Task: estimate the r2SCAN+rVV10 result for Ac(100)/NaLuS₂(101̄4) (remark: this method failed a lab check: work of separation).
Answer: work of separation 1.09 J/m2

Task: estimate the r2SCAN with spin–orbit coupling result for negative charge carriers (e⁻) in CaLa₂N₆Ta₂ (#139) (remark: The undoped crystal's own electrons and holes change the coefficient by 10 μV/K or more up to 10¹⁹ per cm³ at 600 K and up to 10¹⁹ at 900 K, and the second set's often at heavier doping and lower temperature too. Those values hang on the gap, and on giving electrons and holes the same relaxation time. r2SCAN usually makes a gap too narrow. HSE06 gives these bands a gap of 0.78 eV).
Answer: Seebeck coefficient (1e+18 cm⁻³ doping, 300 K) -410 μV K⁻¹, Seebeck coefficient (1e+19 cm⁻³ doping, 300 K) -220 μV K⁻¹, Seebeck coefficient (1e+20 cm⁻³ doping, 300 K) -78 μV K⁻¹ and Seebeck coefficient (1e+21 cm⁻³ doping, 300 K) -27 μV K⁻¹

Task: estimate the r2SCAN+rVV10 result for As₃La₄ (#166).
Answer: total magnetic moment per atom 0.0 μ_B/atom

Q: What does r²SCAN give for As₂LaNiPd (#129)?
A: The magnitude of the Ni quadrupole coupling constant is 2.22 MHz and the highest Ni NQR frequency is 1.11 MHz.

Task: estimate the r²SCAN result for EuGd2BeO5 (P21/c).
Answer: europium electric field gradient (Vzz) 8.53 ×10²¹ V/m², η of the EFG at Eu 0.17, magnitude of the Eu quadrupole coupling constant 186 MHz, highest Eu NQR frequency 55.6 MHz, beryllium electric field gradient (Vzz) -0.20 ×10²¹ V/m² and η of the EFG at Be 0.91

Q: What does HSE06 with spin–orbit coupling give for negative charge carriers (e⁻) in germanium(IV) sulfate (#15)?
A: The Seebeck coefficient (1e+18 cm⁻³ doping, 300 K) is -504 μV K⁻¹, the Seebeck coefficient (1e+19 cm⁻³ doping, 300 K) is -308 μV K⁻¹, the Seebeck coefficient (1e+20 cm⁻³ doping, 300 K) is -134 μV K⁻¹ and the Seebeck coefficient (1e+21 cm⁻³ doping, 300 K) is -47 μV K⁻¹.

Q: What does HSE give for aluminium antimonide (#136) (uniaxial strain ε = -1.5% along [110])?
A: The atomic volume is 31 Å³ per atom.
Experimentally, unstrained AlSb (F-43m) has a volume of 28.86 Å³/atom (diffraction).

Q: What does r2SCAN with spin–orbit coupling give for Cs2PtH4 (P42/mnm)?
A: The r2SCAN band gap with spin-orbit coupling is 3.28 eV.